Calculated properties

Crystal; Space group; Method; Result; experimental value
monoclinic LaO9P3; C2/m; DFT (r2SCAN); "ion-clamped dielectric constant 2.63; lowest zone-center optical phonon frequency -27 1/cm; highest zone-centre phonon wavenumber with the longitudinal-optical (LO) correction 1350 1/cm"; -
alpha-K2Te2; -; DFT (r2SCAN); ion-clamped dielectric constant 4.36; -
Li2SiN2; I-42d; DFT (r2SCAN); "ion-clamped dielectric constant 3.98; min. optical phonon freq. 208 1/cm; highest zone-centre phonon wavenumber with the longitudinal-optical (LO) correction 1034 1/cm; dielectric factor 1/ε∞ − 1/ε0 in the Fröhlich coupling 0.150"; -
BaMg2P2; P-3m1; DFT (r2SCAN); ion-clamped dielectric constant 7.24; -
orthorhombic Ba2CaCl6; Immm; DFT (r2SCAN); ion-clamped dielectric constant 2.86; -
BaTiO3; C2221; DFT (r2SCAN); "ion-clamped dielectric constant 4.86; lowest zone-center optical phonon frequency 33 1/cm; highest zone-centre phonon wavenumber with the longitudinal-optical (LO) correction 782 1/cm; mean wavenumber of the polar vibrational modes 60 1/cm"; BaTiO3 (tetragonal perovskite, P4mm): electronic permittivity 5.3 (single crystal, ellipsometry)
trigonal LuNbO6Ti; P3; DFT (r2SCAN); "ion-clamped dielectric constant 4.86; lowest zone-center optical phonon frequency 115 1/cm; highest zone-centre phonon wavenumber with the longitudinal-optical (LO) correction 780 1/cm"; -
orthorhombic Ca2O4Sn; Pbam; DFT (r2SCAN); "ion-clamped dielectric constant 3.66; lowest zone-center optical phonon frequency 107 1/cm; highest zone-centre phonon wavenumber with the longitudinal-optical (LO) correction 654 1/cm"; -